The atomic electron affinity of fluorine (F) is 3.40 eV. Neon (Ne) has no positive atomic electron affinity: its atomic anion is unbound. Tables give the atomic electron affinity of sodium (Na) as 0.55 eV. The atomic electron affinity of magnesium (Mg) is not positive, as its atom forms no stable anion.